Simulation summary

tetragonal ordered Sr0.5Ca0.5S (space group P4/mmm, #123) by PBEsol → volume 24.7 Å^3/atom
cubic RbSrBr3 (space group Pm-3m, #221) by r²SCAN+rVV10 → ρ_calc 3.34 g/cm3, energy relative to the most stable decomposition products 99 meV/atom, cohesive energy per atom 3.62 eV/atom
cubic Ba2CdH6 (space group Fm-3m, #225) by r²SCAN → E_f -0.39 eV/atom
NaAsTe2 (space group R-3m) by r²SCAN+rVV10 → theoretical smallest valence-to-conduction band separation at the same k-point 1.30 eV
antifluorite rubidium sulfide (space group Fm-3m, #225) by r²SCAN+rVV10 → ρ_calc 2.95 g/cm3, energy relative to the most stable decomposition products -423 meV/atom, cohesive energy per atom 2.81 eV/atom [experimental value: density 2912 kg/m³ (298 K), cohesive energy 2.75 eV per atom (heats of formation)]
trigonal AgAl (space group P3m1, #156), in the AgIn lattice by r²SCAN (remark: doubtful) → N(E) within ~0.2 eV of EF 0.310 states/eV per atom, mean Fermi speed 8.030 10⁵ m/s
monoclinic TlI7 (space group P2/m, #10) by r²SCAN+rVV10 → ρ_calc 5.02 g/cm3, cohesive energy per atom 1.66 eV/atom
B2 ScAg, at a pressure of 2.5 GPa by PBEsol → volume 18.9 Å^3/atom [experimental value: ScAg (Pm-3m) at ambient pressure: volume 19.86 Å³/atom (diffraction)]